Simulation summary

Crystal & Space group & System & experiment & Theory & Result \\
\hline
EuSi2O5 & C2/c & - & - & PBE & max. atomic moment 6.65 μ_B; magnetization 0.93 T; magnitude of the spin polarisation P at the Fermi energy 83 %; energy gain of the FM state over the most stable alternative spin configuration 0.0 meV per magnetic atom \\
cubic BaGe₃Ni₃ & Pm3̄n & - & - & r²SCAN & ρ_calc 6.38 g/cm3; atomization energy per atom 4.21 eV per atom; DOS at E_F 0.44 per eV per atom \\
tetragonal strontium disulfide (SrS₂) & I4/mcm & - & - & HSE06+D3 & V/N 22.8 Å^3/atom \\
cubic NaTe₂Y & Fd3̄m & - & - & PBE & ρ_calc 4.78 g/cm3; E_hull (compound itself excluded from the hull) -80 meV/atom; atomization energy per atom 3.86 eV per atom \\
vacancy-ordered double perovskite dipotassium hexachloropalladate & - & - & volume = 24.86 Å³/atom (diffraction) & r2SCAN+rVV10 & V/N 24.7 Å^3/atom \\
tetragonal AlBN₂ & P4̄m2 & - & - & GW (G0W0 from PBE) & theoretical minimum vertical band gap 4.523 eV \\
triclinic NiO₃V & P1̄ & double counting: fixed, kelvin: 600 & - & PBEsol+DMFT at 600 K with a fixed double counting, paramagnetic & largest long-lived local moment of the paramagnet along a single axis from dynamical mean-field theory 1.7 μ_B; largest DMFT instantaneous local moment m_inst along the spin quantisation axis 1.80 μ_B \\
monoclinic KPtTaTe₃ & C2/m & spin polarisation off & - & r²SCAN & formation energy per atom -0.64 eV per atom \\
hexagonal GaLuPt & P6̄2m & - & - & r²SCAN & V/N 18.6 Å^3/atom \\
orthorhombic cobalt(II) pyroarsenate (Co₂As₂O₇) & Amm2 & - & - & r2SCAN+U & ρ_calc 4.26 g/cm3 \\
zinc-blende ZnO & - & ε_[111] = -1.5%, uniaxial & unstrained ZnO (zinc blende, F-43m): band gap = 3.27 eV & SCAN & theoretical E_gap 1.05 eV \\
monoclinic Na₇Ni₃O₁₀ & C2/m & - & - & r2SCAN+U & formation energy per atom -1.24 eV per atom \\